formula	space group	case	theory	remark	result	experiment
Th₃N₄ (0001)/B₄C (010) heterointerface	-	-	r2SCAN+rVV10 with HSE06 band edges	-	valence band discontinuity ΔE_v (positive if higher in Th₃N₄) 0.0269 eV; conduction band discontinuity ΔE_c (positive if higher in Th₃N₄) -1.52 eV	-
triclinic InAsO₄·H₂O	P-1, no. 2	calculated at 300 K	r2SCAN meta-GGA	-	third-order force as a percentage of the second-order force for classical thermal displacements 18	-
orthorhombic Hg1 Na1 O4 Re1	Cmcm, no. 63	-	r2SCAN+rVV10 shifted to the HSE06 gap	-	optical absorption edge at 1 μm⁻¹ (direct transitions only) 3.63 eV; theoretical absorption onset relative to the band gap 0.26 eV; optical absorption edge at 10 μm⁻¹ (direct transitions only) 3.97 eV; linear absorption coefficient (direct transitions, 589 nm) 0.00 per μm; theoretical maximum power conversion efficiency of a 0.5 μm thick solar cell from direct absorption 0.8 %	-
Mg2Sn2AsP3	C2	Co on Sn's site	r2SCAN+rVV10, against HSE06's band edges	-	donor level below the CBM 1.49 eV; acceptor energy level E_A measured from the top of the valence band 0.75 eV; depth ΔE of the deepest defect level from the closer of E_c and E_v 0.78 eV	-
rhombohedral Al2 S5 Se1 Zn3	R3, no. 146	-	r2SCAN meta-GGA	-	maximum longitudinal piezoelectric modulus e 0.15 C m⁻²; max. longitudinal piezo coefficient d 2.2 pC/N; highest piezoelectric d constant for shear deformation 4.9 pC/N; abs(d_h) 0.6 pC/N; maximum longitudinal piezoelectric voltage coefficient 30.5 mV m/N; max. coupling kt² 0.3 %	-
monoclinic Ge1 Na1 Nb1 O5	Cc, no. 9	-	HSE06 hybrid DFT	-	theoretical lowest direct bandgap 4.74 eV; theoretical SOC-corrected band gap 4.73 eV	-
hexagonal Ag1 Bi1 Eu1	P6₃mc, no. 186	-	r2SCAN meta-GGA	-	average volume per atom 28.0 Å^3/atom	Ag1 Bi1 Eu1 (P63/mmc): volume 27.94 Å³/atom (diffraction)
rock-salt ZrN	Fm-3m, no. 225	dilute Cu dopant	r2SCAN meta-GGA	it replaces Zr	enthalpy of solution at saturation 1.37 eV	-
Al2WSi2O3N4	P3m1	temperature: 300	r2SCAN+rVV10	-	isotope-pure κ_ph at room temperature, averaged over directions (BTE, r2SCAN) 76.95 W m-1 K-1; proportion of heat-carrying phonon scattering due to four-phonon interactions in an r2SCAN BTE calculation at room temperature 4.9 %; κ-weighted median phonon MFP (r2SCAN, BTE, 300 K) 125.9 nm	-
cubic ordered Ga₀.₇₅Al₀.₂₅	Pm-3m, no. 221	-	PET-OMat-S (machine-learned potential)	-	ΔE_f 0.04 eV atom⁻¹	-
Sr3Ca4Sn3N2	Cmmm	119Sn Mössbauer spectrum	r2SCAN meta-GGA	-	site-averaged isomer shift δ_IS (CaSnO₃ or SnO₂ reference) 1.93 mm/s	-
(0001)-oriented rhombohedral Ca2 Mg4 Zn1 surface	R-3m, no. 166	14.8 Å thick film	HSEsol	-	electronic density of states near the Fermi level (within about 0.2 eV) 0.575 states/eV per atom	-
monoclinic Ag3 Cl7 Sn1	Cm, no. 8	-	r2SCAN+rVV10	-	shortest Sn–Cl distance 2.43 Å; shortest Ag–Cl distance 2.52 Å	-
orthorhombic Mg1 Se1 Te2 Zn2	Imm2, no. 44	[100], [010] shear strain component = +6.75%	PET-OMat-S (machine-learned potential)	-	strain-induced change in total energy 5.022 meV/atom; shear stress τ 0.838 GPa	-
Hf4In5Al	P4/m	-	r2SCAN meta-GGA	-	shortest Hf–Al distance 2.88 Å; nearest-neighbour spacing d(In–In) 2.97 Å	-
MgCo2B2	I4/mmm	-	HSE12s	-	electronic density of states near the Fermi level (within about 0.2 eV) 0.105 states/eV per atom; arithmetic mean of the Voigt and Reuss shear moduli 115.1 GPa; Hill-averaged Young's modulus 278.9 GPa; single-crystal elastic constant C11 329.4 GPa; single-crystal elastic constant C12 83.25 GPa; single-crystal elastic constant C13 103.3 GPa	-